Crystal & Space group & Case & Functional & Remark & V/N [Å^3/atom] & observed \\
\hline
CrMn₂InN & No. 123 & - & r2SCAN & - & 13.5 & - \\
Hf₂PS & No. 160 & - & r2SCAN & - & 17.6 & - \\
Cu₃O & No. 162 & pressurized to 3 GPa & SevenNet-l3i5 (machine-learned potential) & doubtful: it relaxed to a cell whose proportions differ from the given one's by over 8% & 10.7 & - \\
TaCoNiB2 & I-4m2 & - & r2SCAN & - & 9.5 & - \\
Co₃Pt₂PdNi₂ & No. 47 & +1.2% axial strain in the [001] direction & r2SCAN & - & 12.7 & - \\
AuNb₂Te₄ & No. 12 & - & r2SCAN+rVV10 & - & 24.8 & - \\
TiSnF₆ & No. 225 & - & r2SCAN & - & 19.4 & - \\
NaTaN2 & R-3m & - & r2SCAN & - & 11.9 & - \\
InAl4N5 & R-3m & - & SCAN+rVV10 & - & 9.0 & - \\
MgNi₃O₄ & No. 221 & - & r2SCAN & - & 9.1 & - \\
AgAu6Bi & P4/mmm & - & r2SCAN & - & 19.0 & - \\
V₄GaGe & No. 123 & +2% isotropic strain within the (001) plane & AM05 & - & 13.7 & - \\
ZnFeSb & P4/nmm & - & HISS & doubtful: a missing or small moment may come from starting with too little spin, or none & 16.0 & - \\
Sr₂Pt₄InSn₃ & No. 115 & - & r2SCAN & - & 23.2 & - \\
ordered Mg₂PtIn₀.₅Al₀.₅ & No. 187 & - & HSE06 & - & 18.7 & - \\
ordered Cd₀.₅Hg₀.₅Se & No. 123 & - & vdW-DF-cx & - & 23.4 & - \\
NiPd₂Pt & No. 99 & - & r2SCAN & - & 14.0 & - \\
ordered Mg₀.₅Zn₀.₅Se & No. 115 & - & LDA & - & 23.4 & - \\
Ti2AlC & R-3m & - & LDA & - & 13.4 & - \\
Cu3Sc2InO6 & P63/mcm & - & r2SCAN+U & - & 13.1 & - \\
Na₂NiCrF₇ & No. 74 & -0.5% isotropic strain within the (001) plane & SevenNet-l3i5+D3(BJ) (machine-learned potential) & - & 12.6 & unstrained Na2NiCrF7 (Imma): volume 12.37 Å³/atom (diffraction) \\
Rb3TaTe4 & I-43m & - & MACE-MPA-0 (machine-learned potential) & - & 44.2 & - \\
Rb₃Ca₂US₆ & No. 12 & - & r2SCAN+rVV10 & - & 27.4 & - \\
CsRbCd2SbAs & Amm2 & - & PET-OMAD-S (machine-learned potential) & - & 32.0 & - \\
ordered Zr₀.₇₅Ti₀.₂₅O₂ & No. 215 & - & LAK & - & 11.2 & - \\
CuRh₂O₄ & No. 141 & - & r2SCAN & - & 10.9 & volume 10.76 Å³/atom (295 K, diffraction) \\
Sc8Fe2Zn & Imm2 & - & r2SCAN & - & 20.6 & - \\
Ca₈CuNi₃ & No. 6 & - & r2SCAN & - & 29.4 & - \\
Ti3SnB & Pm-3m & - & r2SCAN & - & 15.9 & - \\
Cr3MnAl2 & P4mm & - & r2SCAN & - & 13.7 & - \\
Ti₃Nb₁₃ & No. 38 & - & r2SCAN & - & 17.9 & - \\
Ag₂AuAsTe₄ & No. 10 & - & r2SCAN+rVV10 & - & 25.2 & - \\